Computed values

Hf2AgZn (P4mm) by r2SCAN => dip position in the reflection spectrum 630 nm, reflectivity at the dip wavelength 53 %
α-FeSO4, 300 K by r2SCAN+U => frequency below which phonons contribute 50% of κL in 100 nm grains 97 cm⁻¹, frequency below which phonons contribute 90% of κL in 100 nm grains 200 cm⁻¹
Sr4ZrN4 (P-1) by r2SCAN+SOC (remark: The undoped crystal's own electrons and holes change the coefficient by 10 μV/K or more up to 10¹⁸ per cm³ at 900 K, and the second set's often at heavier doping and lower temperature too. Those values hang on the gap, and on giving electrons and holes the same relaxation time. r2SCAN usually makes a gap too narrow. HSE06 gives these bands a gap of 1.76 eV) => intrinsic Seebeck coefficient at 900 K -626 μV K⁻¹
Ti2Pt2GeSi (Pm), As dopant on a Si site (As_Si) (site 3 of 4), 1 out of 8 by HSE06 => calculated largest energy gap near the Fermi level 1.598 eV, calculated electronic gap between occupied and empty levels 0.000 eV
MgZr2Te3 (R3m) by r2SCAN => ΔHf -0.94 eV/atom
ordered Sn0.25Si0.25Ge0.5 (P3m1), at 6 GPa by GFN1-xTB (tight binding) => V/N 23.7 A^3/atom
Rb2CdSbH(010) surface (P21/m), 9.4 Å thick by r2SCAN => separation of the film's two opposite outermost atomic planes 7.863 Å, minimum nearest-neighbour distance 1.875 Å
PdPt3Cu6 (P21/m) by r2SCAN => total DOS at the Fermi energy calculated with SOC 0.48 per eV per atom
GaGe2Si4As (Pmm2) by r2SCAN => ΔHf -0.05 eV/atom
MgPdZnIn (Pmmm) by r2SCAN => principal EFG component Vzz at the In site -5.98 ×10²¹ V/m², In-site field-gradient asymmetry parameter 0.86, abs(CQ) for In 112 MHz, highest zero-field quadrupole resonance frequency of the In nuclei 17.4 MHz
NaCa2PuBr8 (P2/m) by r2SCAN+U => ΔHf -2.10 eV/atom
LiTlMnBr4 (I-4) by r2SCAN+U+rVV10 => separation of the two highest valence bands in the VBM spin channel 0.29 eV
Ti2MnAu (P4/mmm) by r2SCAN (remark: With all its spins parallel, the crystal lies 8.9 meV per spin above this order in r2SCAN, which is far less than in the model. So its spins don't follow the model, and none of these values can be relied on) => antiferromagnetic transition temperature 1210 K, mean-field critical temperature 1680 K, asymptotic Curie temperature 1540 K
NaLa6OsI12 (R-3) by r2SCAN+rVV10 => stiffness coefficient c15 -1.3 GPa
NbP2Se7 (Pbam) by r2SCAN+rVV10 => ΔHf -0.36 eV/atom
In2AlVO6 (R3) by r2SCAN+U => average on-site force constant of In 267 N/m, average on-site force constant of Al 264 N/m, average on-site force constant of V 309 N/m, average on-site force constant of O 211 N/m
CaSiTeO6 (P-6c2) by MACE-MPA-0 (machine-learned potential) (remark: without LO-TO splitting) => highest-frequency Γ mode without LO–TO splitting 754 cm⁻¹
a-Si0.6B0.3Al0.1O1.38N0.28 by r2SCAN+rVV10 (remark: a learned potential made the glass) => mass density 2.322 g/cm3, E-modulus 78.452 GPa, average number of nearest neighbors per cation 3.677, average bond length 1.595 Å, ΔEf -2.479 eV/atom
BiS2 (P21) by r2SCAN+rVV10 => calculated Eg (direct) 1.15 eV, calculated fundamental gap including spin–orbit effects 0.67 eV; vs measured: BiS2 (C2/m): optical gap 1.1 eV (at an unstated temperature, by UV-Vis-NIR spectroscopy)
TaNb3C2 (Pmn21), (100) surface, 9.2 Å film by PBEsol => surface energy 3.47 J m⁻²
Li2CdUSe4 (P2/m) by r2SCAN => distance to the convex hull 35 meV/atom, E_coh 3.78 eV/atom, ρ 6.18 g/cm3
Ag2MgF8 (P21/c), 600 K by r2SCAN => κL ∥ a (within one 100 nm grain) 1.4 W m-1 K-1, intragrain lattice thermal conductivity along b for a grain size of 100 nm 0.62 W m-1 K-1, single-grain lattice thermal conductivity κl (c axis, 100 nm grain) 1.3 W m-1 K-1
RhTi3Se6 (R-3) by r2SCAN => stiffness coefficient c15 -4.8 GPa
MgVPd4 (P4/mmm) by r2SCAN (remark: metallic, and in good metals electrons carry most of the heat) => bulk-to-shear modulus ratio 2.61, longitudinal acoustic velocity 4.89 km/s, shear-wave speed cs 2.46 km/s, average elastic wave velocity vm 2.76 km/s, TD 334 K, minimum lattice thermal conductivity 0.90 W m-1 K-1